| Compound | Symmetry | Case | Functional | Result | observed |
|---|---|---|---|---|---|
| Si2Se3 | #148 | - | optB86b-vdW | theoretical E_gap 2.0 eV | - |
| barium nickel fluoride (BaNiF4) | #36 | - | r²SCAN+U | hydrostatic pressure coefficient of the energy gap -16.0 meV/GPa; theoretical band-gap deformation potential dE_g/d ln V 0.94 eV; theoretical aV (lowest direct gap) 0.94 eV; d ln μ/d ln V of the magnetic moment μ 0.03; bulk modulus −V(∂P/∂V) 58.8 GPa | - |
| thorium dioxide (111) [Fm-3m] with a RbLuO2 (0001) [R-3m] overlayer | - | - | r²SCAN+rVV10 | ideal work of separation 0.193 J/m2; d_min (film–substrate) 3.37 Å; interfacial dipole shift -0.304 eV | - |
| Ba2ZnBi2 intermetallic | #72 | vanadium incorporated on the Zn sublattice, Δμ at the growth limit of lowest defect ΔHf | r²SCAN+rVV10 with HSE06 band edges | charge-state +3 formation energy (EF at the VB maximum) 1.61 eV; charge-state +2 formation energy (EF at the VB maximum) 0.89 eV; charge-state +1 formation energy (EF at the VB maximum) 0.63 eV; charge-state 0 formation energy (EF at the VB maximum) 0.91 eV; charge-state -1 formation energy (EF at the VB maximum) 1.61 eV; charge-state -2 formation energy (EF at the VB maximum) 2.58 eV | - |
| ScMg4Pd15 intermetallic | #123 | - | DFT-r2SCAN | EFG Vzz (Sc) -0.24 ×10²¹ V/m²; electric field gradient asymmetry η at the scandium nucleus 0.00; magnitude of the Sc quadrupole coupling constant 1.26 MHz; highest nuclear quadrupole resonance frequency of scandium 0.269 MHz | - |
| sodium gold oxide (NaAuO2) | #63 | (110)-oriented surface, terminated by Na over 2 O, from the bulk band edges | DFT-HSE06 | surface ionization energy 5.7 eV | - |
| barium magnesium hydride (Ba2MgH6) | #225 | (111)-oriented surface, 13.8 Å thick | DFT-HSE06 | film thickness (nucleus to nucleus) 11.39 Å; shortest interatomic distance 1.912 Å | - |
| lithium hexafluorozirconate (10-10) [P-31m]/gallium oxide (10-11) [R-3c] heterojunction | - | - | r²SCAN+rVV10 with HSE06 band edges | ΔEv (Li2ZrF6 relative to Ga2O3) -2.37 eV; ΔEc (Li2ZrF6 relative to Ga2O3) 1.98 eV | - |
| InSbO3 | P-43m | - | r²SCAN+rVV10 | magnetic moment 0.0 μB/atom | - |
| CuAu5In2 intermetallic | #25 | -1% equibiaxial strain in (010) | MACE-MPA-0 (machine-learned potential) | cell volume per atom 18 Å3/atom | - |
| AgAu2Zn intermetallic | #123 | - | DFT-r2SCAN | elastic shear modulus 23.9 GPa; Young's modulus of elasticity 67.4 GPa; Poisson coefficient 0.41; theoretical density 14.3 g/cm³; bulk modulus −V(∂P/∂V) 130 GPa; A^U 3.9 | - |
| CaTaRh2 | P4/mmm | - | DFT-r2SCAN | reflectivity (450 nm) 50 %; reflectivity (550 nm) 45 %; reflectivity (633 nm) 43 %; reflectivity (650 nm) 44 % | - |
| CrCo2ZnN | P4/mmm | - | DFT-r2SCAN | magnetic moment 0.8 μB/atom | - |
| niobium ruthenium rhodium germanide (NbRuRhGe) | #119 | - | DFT-r2SCAN | cell volume per atom 15 Å3/atom | - |
| potassium magnesium fluoride (100) [Pm-3m]/beryllium oxide (10-10) [P63mc] heterojunction | - | - | r²SCAN+rVV10 with HSE06 band edges | ΔEv (KMgF3 relative to BeO) -2.54 eV; ΔEc (KMgF3 relative to BeO) -2.34 eV | - |
| Xe | #194 | at 3 GPa | HSE12s | theoretical E_gap 7.7 eV | Xe (Fm-3m) at ambient pressure: band gap = 9.33 eV (limit of the j=3/2 exciton series) |
| potassium calcium lead chloride (K2CaPbCl6) | #225 | - | DFT-r2SCAN | cell volume per atom 33 Å3/atom | - |
| delafossite-type TaCuN2 | - | - | DFT-HSE06 | high-frequency relative permittivity 10.1; index of refraction (n) 3.17; linear birefringence 0.452; sub-gap reflectivity R 0.271; electronic polarizability volume 8.87 Å³ per formula unit | - |
| TiCrAg | P4/nmm | - | DFT-r2SCAN | shortest Cr–Cr distance 2.50 Å; minimum Ti–Cr interatomic distance 2.69 Å; shortest Ag–Ag distance 2.91 Å | - |
| barium strontium iron oxide (Ba2SrFeO6) | #225 | - | DFT-PBEsol | elastic constant C44 21.43 GPa; maximum site-projected spin moment 2.278 Bohr magnetons; VRH Poisson's ratio 0.344; longitudinal sound speed in the polycrystalline material 5.320 km s⁻¹; polycrystalline shear wave velocity 2.594 km s⁻¹; Debye temperature from elastic wave velocities 354.8 K | - |
| Sr2Ni2In | Immm | - | DFT-r2SCAN | ⟨q_Bader⟩(Sr) 1.23 e; ⟨q_Bader⟩(Ni) -0.89 e; ⟨q_Bader⟩(In) -0.67 e | - |
| C5H9Cl4FeN2 | P21 | - | r²SCAN+rVV10 | energy separation to the next valence band of the same spin 0.01 eV | - |
| ZrPd2Pt5 intermetallic | #139 | - | DFT-r2SCAN | real permittivity ε′ at 633 nm -15; absorptive part ε2 of the complex permittivity for 633 nm light 32 | - |
| lithium cerium oxide (Li2CeO3) | #65 | - | DFT-r2SCAN | formation energy -2.8 eV per atom | - |